Crystal & Symmetry & System & expt. & Theory & Result \\
\hline
TaSmC$_2$ & #166 & - & - & PBEsol, quasi-harmonic to first order, at constant pressure, with the electrons' part, if any & PBEsol specific heat at constant pressure at 300 K 80.0 J/(mol K) \\
rock-salt scandium monoselenide (ScSe) & #225 & - & - & PET-OMAD, harmonic (on a structure that the potential relaxed and DFT didn't) & upper-to-lower edge frequency ratio of the lowest phonon band gap (machine-learning potential, 1 if no gap) 1; zero-point energy from a machine-learned potential 31.7 meV per atom; vibrational contribution to the entropy at T = 298 K (ML potential) 65.0 J/(mol K); MLIP harmonic C$_V$(298 K) 46.8 J/(mol K) \\
Al$_9$Ir$_2$Ba & #191 & element: Al & - & PBEsol, harmonic, at constant volume & constant-volume heat capacity at 298 K (PBEsol, harmonic approximation) 269 J/(mol K) \\
sodium orthovanadate (Na$_3$VO$_4$) & #114 & - & Na3VO4 (phase not stated): heat capacity = 164.85 J/(mol K) (298 K) & a learned potential, harmonic, at constant volume, on a structure that the potential relaxed and DFT didn't & MLIP harmonic C$_V$(298 K) 158.4 J/(mol K) \\
cubic Laves phase LuCo2 & Fd-3m & double counting: fixed, kelvin: 600 & LuCo2 (Fd-3m): band gap = 0 eV (a metal, no gap), Sommerfeld coefficient = 26.55 mJ/(mol K²) (zero field, at 0 K, low-temperature heat capacity) & PBEsol+DMFT at 600 K with a fixed double counting, paramagnetic & paramagnetic DMFT band gap 0.0 eV; mass enhancement m*/m from DFT+DMFT 1.7; DMFT-calculated electronic heat capacity coefficient per f.u. 13.1 mJ/(mol K²); largest persistent on-site moment along one axis in the paramagnetic DMFT solution 0.4 μB; largest equal-time local moment ⟨m_z²⟩^(1/2) from dynamical mean-field theory (DMFT) 1.51 μB \\
InNaSe$_2$ & #12 & - & - & PET-OMAD-S (machine-learned potential) & isotropically averaged linear thermal expansion coefficient (TEC) at 300 K 20.00 ×10⁻⁶ K⁻¹; heat-capacity-weighted average of the mode Grüneisen parameters at 300 K 1.391; C$_P$(T = 300 K) 99.12 J/(mol K); entropy S at T = 298.15 K 163.12 J/(mol K) \\
NH$_4$OF$_5$ & #5 & - & - & a learned potential, harmonic, at constant volume, on a structure that the potential relaxed and DFT didn't & MLIP harmonic C$_V$(298 K) 173 J/(mol K) \\
wurtzite BP & P63mc & at 4 GPa & BP (F-43m) at ambient pressure: linear thermal expansion coefficient = 3.6 10⁻⁶/K (300 K), heat capacity = 29.6 J/(mol K) (300 K); BP (zinc blende, F-43m) at ambient pressure: linear thermal expansion coefficient = 3.2 10⁻⁶/K (300 K, single-crystal XRD plus neutron powder diffraction); BP (zincblende, F-43m) at ambient pressure: linear thermal expansion coefficient = 3.65 10⁻⁶/K & GGA-PBEsol & lowest Γ-point phonon frequency excluding acoustic modes (imaginary reported as negative) 207.8 1/cm; isotropically averaged linear thermal expansion coefficient (TEC) at 300 K 2.430 ×10⁻⁶ K⁻¹; linear thermal expansion coefficient perpendicular to the c axis at 300 K 2.356 ×10⁻⁶ K⁻¹; linear thermal expansion coefficient parallel to the c axis at 300 K 2.578 ×10⁻⁶ K⁻¹; heat-capacity-weighted average of the mode Grüneisen parameters at 300 K 0.636; C$_P$(T = 300 K) 28.82 J/(mol K) \\